r²SCAN predicts that trigonal BaSn2 [P-3m1] has a vibrational entropy (50 K) of 28.5 J/(mol K), a vibrational entropy (100 K) of 65.7 J/(mol K), a vibrational entropy (200 K) of 113.1 J/(mol K), a vibrational entropy (298 K) of 141.9 J/(mol K), a vibrational entropy (600 K) of 193.8 J/(mol K) and a vibrational entropy (1000 K) of 231.9 J/(mol K).
r²SCAN gives triclinic SrY2Si3O10 [P-1] a vibrational entropy (50 K) of 16 J/(mol K), a vibrational entropy (100 K) of 67 J/(mol K), a vibrational entropy (200 K) of 179 J/(mol K), a vibrational entropy (298 K) of 277 J/(mol K), a vibrational entropy (600 K) of 498 J/(mol K) and a vibrational entropy (1000 K) of 686 J/(mol K).
r2SCAN+rVV10 gives tetragonal copper indium diselenide (CuInSe2) [I-42m] a vibrational entropy (50 K) of 32.4 J/(mol K), a vibrational entropy (100 K) of 72.0 J/(mol K), a vibrational entropy (200 K) of 128.8 J/(mol K), a vibrational entropy (298 K) of 165.6 J/(mol K), a vibrational entropy (600 K) of 233.6 J/(mol K) and a vibrational entropy (1000 K) of 284.4 J/(mol K). Experiment gives CuInSe2 (I-42d) a standard entropy of 158.2 J/(mol K) (298.15 K, adiabatic calorimetry).
r²SCAN predicts that tetragonal Mg2NF [I4_1/amd] has a vibrational entropy (50 K) of 2.0 J/(mol K), a vibrational entropy (100 K) of 12.0 J/(mol K), a vibrational entropy (200 K) of 42.0 J/(mol K), a vibrational entropy (298 K) of 69.6 J/(mol K), a vibrational entropy (600 K) of 130.0 J/(mol K) and a vibrational entropy (1000 K) of 178.8 J/(mol K).